We ran HSE06 on AgV2O6 (space group P-1) (remark: the magnetic order is undecided) and found that its maximum local moment m$_{max}$ is 0.54 μ_B and its J$_{s}$ is 0.09 T.
We ran r²SCAN on tetragonal FeGe$_{2}$ (space group I4/mcm, no. 140) and found that its maximum local moment m$_{max}$ is 2.08 μ_B, its J$_{s}$ is 0.00 T, its absolute spin polarisation at the Fermi level is 0.00 % and its FM stabilisation energy against the most favourable competing order is -68 meV per magnetic atom. In the lab, it shows an ordered moment of 1.2 μB (tetragonal Al2Cu type, for Fe).
We ran r2SCAN+rVV10 on HoMnPS (space group P4/nmm) (remark: 4f moments left out) and found that its maximum local moment m$_{max}$ is 3.48 μ_B, its J$_{s}$ is 0.00 T, its absolute spin polarisation at the Fermi level is 0.00 % and its FM stabilisation energy against the most favourable competing order is -427 meV per magnetic atom.
When tetragonal Co$_{5}$SiB$_{2}$ (space group I4/mcm, no. 140) is calculated with r²SCAN (remark: the magnetic order is undecided), the maximum local moment m$_{max}$ is 1.25 μ_B, the J$_{s}$ is 0.86 T, the absolute spin polarisation at the Fermi level is 3 % and the FM stabilisation energy against the most favourable competing order is 2 meV per magnetic atom.
When MnGeSi2N5 (space group P21/m) is calculated with r²SCAN, the maximum local moment m$_{max}$ is 3.15 μ_B, the J$_{s}$ is 0.00 T and the FM stabilisation energy against the most favourable competing order is -127 meV per magnetic atom.
When orthorhombic NiGaCrO$_{4}$ (space group Imma, no. 74) is calculated with r2SCAN+U, the maximum local moment m$_{max}$ is 2.43 μ_B, the J$_{s}$ is 0.00 T and the FM stabilisation energy against the most favourable competing order is -13 meV per magnetic atom.
We ran r2SCAN+rVV10 on Li3As4O12 (space group C2/m) (remark: the magnetic order is undecided) and found that its maximum local moment m$_{max}$ is 0.39 μ_B, its J$_{s}$ is 0.06 T and its FM stabilisation energy against the most favourable competing order is 0.0 meV per magnetic atom.
When monoclinic Li$_{16}$CuFe$_{8}$B$_{7}$O$_{32}$ (space group C2, no. 5) is calculated with HSE06 (remark: the magnetic order is undecided), the maximum local moment m$_{max}$ is 3.80 μ_B, the J$_{s}$ is 0.15 T and the FM stabilisation energy against the most favourable competing order is -5 meV per magnetic atom.